DFT results

r2SCAN predicts that AlOsW (P4/nmm, no. 129) has a net spin moment of 0.0 Bohr magnetons per atom.

r²SCAN+rVV10 gives hexagonal BaTiO3 (P63/mmc) (no spin) a calculated density of 5.92 g/cm^3 and an E_coh of 6.62 eV/atom. When BaTiO3 (hexagonal, P63/mmc) is measured, the density is 5.806 g/cm³.

r2SCAN gives tetragonal LaC₂ (I4/mmm, no. 139) a calculated band gap Eg of 0.0 eV. Experiment gives LaC2 (I4/mmm) a band gap of 0 eV (a metal, no gap).

LDA gives CuAl2-type CuIn2 (I4/mcm) a N(E) within ~0.2 eV of EF of 0.350 states/eV per atom.